First-principles data

BaSr2Pd2 in Cmc21 by r2SCAN+rVV10 → stiffness matrix element C$_{11}$ 42.5 GPa, stiffness matrix element C$_{12}$ 18.2 GPa, stiffness matrix element C$_{13}$ 23.5 GPa, stiffness matrix element C$_{22}$ 43.8 GPa, stiffness matrix element C$_{23}$ 12.8 GPa, stiffness matrix element C$_{33}$ 43.1 GPa
half-Heusler HfIrSb by HSE06 → calculated smallest direct gap 1.77 eV, calculated band gap in the presence of spin-orbit coupling 1.62 eV
CaAg9Al2 in I41/amd, (110) surface, another cut by r2SCAN → specific surface energy 0.9 J m⁻²
monoclinic TlSrZnBr$_5$ in C2/c by r2SCAN+rVV10 → energy above hull (E$_{hull}$) 60 meV per atom, cohesive energy 3.15 eV per atom, volumetric mass density 4.49 g/cm³, SOC-corrected formation energy -1.454 eV per atom
4H-Ag in P6$_3$/mmc by r2SCAN → thermal expansion coefficient along the a axis at 300 K 20.0 ppm/°C, thermal expansion coefficient along the b axis at 300 K 20.0 ppm/°C, lattice thermal expansion coefficient (1/c)(dc/dT) at 300 K 21.0 ppm/°C [lab value: Ag (Fm-3m): linear thermal expansion coefficient 19.6 10⁻⁶/K (298 to 373 K), linear thermal expansion coefficient 19.2 10⁻⁶/K (293 K, selected literature value)]
monoclinic Fe$_2$PtO in C2 by r2SCAN → net magnetic moment μ 1.9 μB/atom
trirutile CrTa$_2$O$_6$ in P4$_2$/mnm by r2SCAN+U → calculated band gap in the presence of spin-orbit coupling 0.00 eV
monoclinic Pr$_2$Ta$_2$O$_7$Cl$_2$ in C2/m by HSE06 (remark: 4f levels left out) → calculated energy gap 4.7 eV
AlGaN$_2$(000-1) with a VNi$_2$ overlayer by r2SCAN → interfacial energy 1.27 J m⁻²
AuIn2 in Fm-3m by r2SCAN → interband contribution to ε$_2$ at 0.5 eV 58, interband contribution to ε$_2$ at 0.75 eV 41, interband contribution to ε$_2$ at 1 eV 29, interband contribution to ε$_2$ at 1.25 eV 19, interband contribution to ε$_2$ at 1.5 eV 15, interband contribution to ε$_2$ at 2 eV 35
monoclinic Rb$_2$Ba$_3$Cu$_2$Sb$_2$S$_{10}$ in C2/m, n-type carriers by HSE06 + SOC → maximum PF/τ at 300 K 9.9 ×10¹⁰ W/(m K² s), maximum PF/τ at 600 K 19 ×10¹⁰ W/(m K² s), maximum PF/τ at 900 K 22 ×10¹⁰ W/(m K² s)
LaAgI4 in C2/m by HSE06 → calculated smallest direct gap 2.53 eV, calculated band gap in the presence of spin-orbit coupling 2.44 eV, calculated direct band gap with SOC 2.45 eV